Calculated properties

When Al_Zn-V_Zn in sphalerite ZnTe is calculated with HSE06 hybrid DFT, the pairing energy (positive means attraction) for Fermi energy at the valence band edge is 0.17 eV, the pairing energy (positive means attraction) for Fermi energy at mid-gap is 0.70 eV, the pairing energy (positive means attraction) for Fermi energy at the conduction band edge is 0.70 eV and the pairing energy (positive means attraction) for neutral pair from neutral constituents is 2.41 eV.
When LaPd2Bi2 [P21/m] is calculated with r2SCAN+rVV10, the La-site Vzz is -1.81 ×10²¹ V/m², the La-site field-gradient asymmetry parameter is 0.93, the La quadrupolar coupling magnitude is 9.00 MHz and the La NQR frequency ν_NQR (highest line) is 1.75 MHz.
When Ta2Mo3 [I4/mmm] is calculated with HSE06 hybrid DFT, the volume per atom is 16.3 A^3/atom.
When the (101) surface of Pt2Ni3Al5 [P4/mmm] (5.8 Å film) is calculated with BEEF-vdW (remark: doubtful), the electronic DOS in a window of about ±0.2 eV centered on the Fermi energy is 0.535 states/eV per atom.
We ran r2SCAN+rVV10 on I41md NbAs(001) on F-43m BN(110) and found that its minimum interfacial distance is 2.12 Å.
We ran r2SCAN+rVV10 on rhombohedral ThAg3I8 [R-3m] and found that its density of states at the Fermi level with spin-orbit coupling is 0.92 per eV per atom.
We ran r2SCAN with HSE06 band edges on Al_Ge in tetragonal AlCuGeS4 [I-4] (remark: further charges may be stable) and found that its free-to-bound emission linewidth at room temperature (electron capture in charge state 0) is 0.26 eV.
When monoclinic Ti11MgO20 [Pm] is calculated with r2SCAN+U, the electron DOS mass mde is 9.5 m_0, the NC (300 K) is 7.3e+20 cm⁻³, the CB1–CB2 separation within the CBM spin channel is 0.00 eV, the separation between Ec↑ and Ec↓ is 0.02 eV, the effective hole mass is 12 m_0 and the DOS effective mass m*_DOS (holes) is 7.2 m_0.
When rhombohedral Si5O25P6 [R-3] is calculated with r2SCAN meta-GGA, the electron DOS mass mde is 0.55 m_0, the NC (300 K) is 1e+19 cm⁻³, the energy offset of the second conduction band from the first is 1.44 eV, the effective hole mass is 6.7 m_0, the DOS effective mass m*_DOS (holes) is 9.0 m_0 and the effective density of states for holes at room temperature is 6.8e+20 cm⁻³.
When hexagonal WSe2(0001) on top of β-Ag2MoO4(111) is calculated with r2SCAN+rVV10, the work of interfacial separation is 0.536 J m-2, the minimum interfacial distance is 2.49 Å and the dipole-induced potential shift at the interface is -1.81 eV.
When a sheet of orthorhombic BiCu [Pmma] (1 monolayer) is calculated with rVV10, the formation energy from the elements is 0.17 eV per atom.
When CsRbMgPb [P21/m] is calculated with HSE06 hybrid DFT, the computed band gap is 0.30 eV.
When V_O in podlesnoite (BaCa2C2O6F2) (16h site at (0.2, 0.16, 0.13), under the most favorable growth conditions for the defect) is calculated with r2SCAN with HSE06 band edges (remark: further charges may be stable), the formation energy in the +2 charge state with the Fermi level at the valence band maximum is -2.54 eV, the formation energy in the +1 charge state with the Fermi level at the valence band maximum is -0.76 eV and the formation energy in the 0 charge state with the Fermi level at the valence band maximum is 1.87 eV.
When Ba3Zr2S7 [P42/mnm] (at 300 K) is calculated with r2SCAN+rVV10, the lattice thermal conductivity κL in the a direction is 1.2 W/(m·K), the κ_lat (b axis) is 1.2 W/(m·K) and the κph ∥ c is 0.68 W/(m·K). Measurements on it find a thermal conductivity of 1.06 W/(m K) (in the basal plane, 295 K) and a thermal conductivity of 0.45 W/(m K) (along c, 295 K, time-domain thermoreflectance).
When tetragonal NiLaO2 [P4/mmm] (under uniaxial strain of +0.8% in the [001] direction) is calculated with HSE06 hybrid DFT, the computed band gap is 0.00 eV.
We ran HSE06+SOC on electrons in tetragonal GeS [P4/nmm] and found that its (PF/τ)_max (300 K, abs(S) ≥ 100 μV/K) is 56 ×10¹⁰ W/(m K² s).
When H_i in wurtzstannite HgCu2GeS4 (defect formation energy minimized over growth conditions) is calculated with r2SCAN with HSE06 band edges, the ΔHf (EF = E_VBM + Eg/2) is 1.55 eV.
When cubic SrTiO3(100) on top of cubic BaO(100), coincidence cell 2 is calculated with r2SCAN+rVV10, the work of interfacial separation is 1.08 J m-2, the minimum interfacial distance is 1.84 Å and the dipole-induced potential shift at the interface is 2.50 eV.
When Nb2VB6 [P6/mmm] is calculated with r2SCAN meta-GGA, the modulus of rigidity is 224 GPa, the Young's modulus is 536 GPa, the Poisson ratio is 0.20, the volumetric mass density is 6.36 g/cm3, the bulk modulus −V(∂P/∂V) is 293 GPa and the universal elastic anisotropy (AU) is 0.22.
We ran revTPSS on NbPd2Pt [P4/mmm] and found that its volume per atom is 15.3 A^3/atom.
When C10H6N2S2 [C2/c] is calculated with r2SCAN+rVV10, the mean Bader charge on carbon atoms is 0.19 e, the mean Bader charge on hydrogen atoms is 0.09 e, the mean Bader charge on nitrogen atoms is -1.29 e and the mean Bader charge on sulfur atoms is 0.07 e.
We ran GGA-PBEsol on orthorhombic MnMgO3 [Cmcm] (remark: not the ground state) and found that its volume per atom is 13.5 A^3/atom.
When Ba2Co3P3 [Immm] (on the lattice of Ba2Pd3P3) is calculated with PBEsol+DMFT, the long-time d-shell moment in the paramagnet (maximum over sites) is 1.298 Bohr magnetons, the maximum instantaneous local moment of a d shell is 1.685 Bohr magnetons and the quasi-particle mass in units of the bare band mass is 3.117.
When orthorhombic La3CO2 [Fddd] is calculated with r2SCAN meta-GGA, the wavelength of the dip in reflectivity is 420 nm and the R at the reflectance dip is 14 %.
When monoclinic Ag2UO8Se2 [P21/c] is calculated with r2SCAN meta-GGA, the electron DOS mass mde is 46 m_0, the NC (300 K) is 7.8e+21 cm⁻³, the energy offset of the second conduction band from the first is 0.00 eV, the effective hole mass is 7.7 m_0, the DOS effective mass m*_DOS (holes) is 8.4 m_0 and the effective density of states for holes at room temperature is 6.1e+20 cm⁻³.
We ran r2SCAN meta-GGA on cubic TiGe [P213] (at the lattice parameters of CrGe) and found that its min. optical phonon freq. at Γ (imag. as negative) is 38.28 cm^-1.
When hexagonal ZnPdTb [P-62m] is calculated with r2SCAN meta-GGA, the volume per atom is 19.5 A^3/atom.
When monoclinic Al2Cs2As2S [C2/m] (at p = 4 GPa) is calculated with HSE06 hybrid DFT, the min. optical phonon freq. at Γ (imag. as negative) is 57.35 cm^-1.
We ran r2SCAN meta-GGA on orthorhombic BiGa5 [Cmmm] and found that its D(EF) is 0.38 per eV per atom.
When hexagonal BiRbCs2 [P63/mmc] is calculated with HSE06 hybrid DFT, the computed Eg (direct) is 0.58 eV, the computed band-gap energy (incl. SOC) is 0.09 eV and the computed SOC-corrected minimum direct gap is 0.09 eV.
When He_i⁰ in hexagonal Hf4GePN2 [P-6m2] (relative to the pure elements, supercell of 32 atoms) is calculated with DFT-LDA (remark: doubtful: it includes the strain energy of another functional's geometry), the ΔEf is 2.43 eV.
We ran AM05 on trigonal AgCo [P-3m1] (remark: doubtful: it includes the strain energy of another functional's geometry) and found that its formation energy from the elements is 0.25 eV per atom.